Computed values

r²SCAN+U run on BaCo2V2O8 (I41/acd) finished: energy of formation = -2.33 eV per atom
r2SCAN meta-GGA run on Cu(HSO4)2 (P21/c) finished: energy of formation = -1.21 eV per atom
HSE06 hybrid DFT run on TaCu2Al (P4/mmm) finished: energy of formation = -0.09 eV per atom
r²SCANh run on SrBi4Ta2O11Te (Pmc21) finished: energy of formation = -2.15 eV per atom
PET-OMat-S (machine-learned potential) run on Ag2AlInSe4 (Pm), 1 + 1 superlattice finished: energy of formation = -0.45 eV per atom
r²SCAN+rVV10 run on Na2BaPbSb2 (Pmc2_1) finished: energy of formation = -0.67 eV per atom
r2SCAN meta-GGA run on YTiGe (I4/mmm) finished: energy of formation = -0.81 eV per atom
SCAN run on MgTa2B6 (P6/mmm) (remark: doubtful: it includes the strain energy of another functional's geometry) finished: energy of formation = -0.55 eV per atom
DFT (PBEsol) run on BaSrAgCuO4 (Pmmm) finished: energy of formation = -1.67 eV per atom
RPA@r²SCAN run on indium(I) sulfide (In2S) (P-3m1) finished: energy of formation = -0.39 eV per atom
DFT (PBEsol) run on cesium borohydride (CsBH4) (F-43m) finished: energy of formation = -0.41 eV per atom [measured: CsBH4 (Fm-3m): formation enthalpy = -264 kJ/mol (298 K)]
RPA@r²SCAN run on TiCu2Al (P4mm) finished: energy of formation = -0.20 eV per atom
HSE06 hybrid DFT run on high-temperature germanium disulfide (remark: it relaxed far from the starting structure) finished: energy of formation = -0.41 eV per atom [measured: formation enthalpy = -125 kJ/mol (at 298 K, by fluorine bomb calorimetry)]
DFT (PBEsol) run on manganese distannide (MnSn2) (Pnnm) (remark: not the ground state) finished: energy of formation = 0.18 eV per atom [measured: MnSn2 (tetragonal, I4/mcm): formation enthalpy = -27.4 kJ/mol (298 K)]
optB88-vdW run on Hf6Sn2Ge (P-62m) (remark: doubtful: it includes the strain energy of another functional's geometry) finished: energy of formation = -0.41 eV per atom
r²SCAN+rVV10 run on HgTe4 (P3121) finished: energy of formation = -0.06 eV per atom